Calculated properties

r2SCAN gives KFeRhS3 [P21/m] an atomic volume of 20.7 Å³/atom.

r2SCAN+rVV10 gives Sr3Ge10 [R-3m] an atomic volume of 24.4 Å³/atom.

r2SCAN+U predicts that Cu3GeF8 [C222] has an atomic volume of 13.7 Å³/atom.

r2SCAN gives PbCd4S3Se2 [C2/m] an atomic volume of 22.6 Å³/atom.

r2SCAN predicts that Sr2Pd3Ga5 [Ibam] has an atomic volume of 19.9 Å³/atom.

r2SCAN gives MnAl2 [Pnma] an atomic volume of 14.2 Å³/atom.

r2SCAN+rVV10 predicts that tantalum dioxide (TaO2) [C2/m] has an atomic volume of 11.6 Å³/atom. As measured, TaO2 (I41/a) has a volume of 11.31 Å³/atom (diffraction).

r2SCAN predicts that W26C27H [Amm2] (spin polarization neglected) has an atomic volume of 10.4 Å³/atom.

r2SCAN predicts that LiEuH3 [Pm-3m] has an atomic volume of 10.3 Å³/atom. When it is measured, the volume is 10.87 Å³/atom (diffraction).

r2SCAN predicts that KInO2 [R-3m] has an atomic volume of 14.5 Å³/atom.

vdW-DF-C09 predicts that Ta2GaGe [P63/mmc] has an atomic volume of 17.9 Å³/atom.

SevenNet-0 (machine-learned potential) predicts that Bi3SbO2S4 [Cm] has an atomic volume of 24.0 Å³/atom.

r2SCAN gives ScZr5Al3 [P63/mcm] an atomic volume of 20.6 Å³/atom.

r2SCAN predicts that Sc6Ni5Ga [Cmmm] has an atomic volume of 16.1 Å³/atom.

r2SCAN gives LaIrAl [Pbcm] an atomic volume of 21.5 Å³/atom.

r2SCAN predicts that ZnAlON [Pmc21] has an atomic volume of 11.0 Å³/atom.

r2SCAN predicts that NdAgAs2 [P4/nmm] has an atomic volume of 21.7 Å³/atom. In the lab, NdAgAs2 (Pmmn) shows a volume of 21.34 Å³/atom (diffraction).

r2SCAN gives BaMgAu2Al [I-4m2] an atomic volume of 24.1 Å³/atom.

MACE-MPA-0 (a learned potential that was trained on PBE), at its own relaxed structure and not DFT's predicts that tistarite (titanium(III) oxide) has an atomic volume of 10.6 Å³/atom. As measured, it has a volume of 10.44 Å³/atom (diffraction).

HSE06 gives TaNb3B3C [Cm] an atomic volume of 11.0 Å³/atom.

r2SCAN+rVV10 gives C10H18O6Zn [P21/c] an atomic volume of 8.5 Å³/atom.

PBEsol predicts that AlBP2 [P3m1] has an atomic volume of 15.7 Å³/atom.

r2SCAN+U predicts that ordered Sr2CuW0.2Mo0.8O6 [C2/m] has an atomic volume of 12.4 Å³/atom.

r2SCAN gives RhSnTe [P21/c] (biaxially strained by -3% in the (010) plane) an atomic volume of 21.7 Å³/atom.